Computed values

Q: What does HSE give for SrCaZrPbO₆ (R3, #146)?
A: The Voigt–Reuss–Hill shear modulus is 68.65 GPa, the polycrystalline Young's modulus (Hill) is 177.3 GPa, the elastic stiffness constant C11 is 260.6 GPa, the elastic stiffness constant C12 is 119.4 GPa, the elastic stiffness constant C13 is 89.22 GPa and the elastic stiffness constant C33 is 184.3 GPa.

Q: What does r2SCAN+rVV10 give for the (0001) surface of SrCd₂As₂ (P3̄m1, #164) (Cd-terminated, with As beneath, from the bulk band edges)?
A: The surface EA is 3.55 eV.

Task: estimate the r²SCAN result for Ca7Sn2GeN2 (Cmmm).
Answer: Bader partial charge averaged over Ca sites 1.35 e, Bader partial charge averaged over Sn sites -1.41 e, Bader partial charge averaged over Ge sites -2.53 e and Bader partial charge averaged over N sites -2.05 e

Task: estimate the HSE result for HfSnS₃ (Pnma, #62).
Answer: theoretical band gap E_g 1.83 eV

Q: What does MS2 give for TaNb₂Ni₂Al₇ (Cm, #8) (+3% uniaxial strain along [010])?
A: The theoretical band gap E_g is 0.00 eV.

Q: What does PET-OMAD-S (machine-learned potential) give for YTi2Ga4 (I4/mmm)?
A: The volume is 17.1 Å3/atom.
As measured, it has a volume of 17.65 Å³/atom (diffraction).

Q: What does r²SCAN give for HfFe4Al8 (I4/mmm)?
A: The maximum local magnetic moment is 1.84 μ_B, the magnetic polarization J is 0.398 T, the absolute value of the spin polarization at E_F is 16 % and the energetic preference for ferromagnetism over the lowest-lying alternative ordering is 9 meV per magnetic atom.

Q: What does r²SCAN give for SrAg₂In (Pnma, #62)?
A: The ε_2 at 3 eV excluding the intraband (Drude) term is 7.1 and the ε_2 at 5 eV excluding the intraband (Drude) term is 3.6.

Task: estimate the r2SCAN with spin–orbit coupling result for conduction-band electrons in As₂SeS₂ (R3̄m, #166) (remark: The undoped crystal's own electrons and holes change the coefficient by 10 μV/K or more up to 10¹⁹ per cm³ at 900 K, and the second set's often at heavier doping and lower temperature too. Those values hang on the gap, and on giving electrons and holes the same relaxation time. r2SCAN usually makes a gap too narrow. HSE06 gives these bands a gap of 1.16 eV).
Answer: thermopower at 300 K for a doping level of 1e+18 cm⁻³ -452 μV/K, thermopower at 300 K for a doping level of 1e+19 cm⁻³ -265 μV/K, thermopower at 300 K for a doping level of 1e+20 cm⁻³ -115 μV/K and thermopower at 300 K for a doping level of 1e+21 cm⁻³ -71 μV/K

Task: estimate the r2SCAN with HSE06 band edges result for V₃Pt on an AlN(101̄0) substrate (remark: this method failed its lab check).
Answer: φ_Bn 2.46 eV and φ_Bp 3.15 eV

Q: What does r²SCAN give for Sc₅Ni₄Pt (P4/mmm, #123)?
A: The color coordinate L* is 66, the CIELAB a* is 7, the CIELAB b* is 1 and the metric chroma C*_ab is 7.

Task: estimate the r²SCAN result for SmNi₂Si₂ (I4/mmm, #139).
Answer: volume 15.2 Å3/atom
In the lab, it shows a volume of 15.30 Å³/atom (diffraction).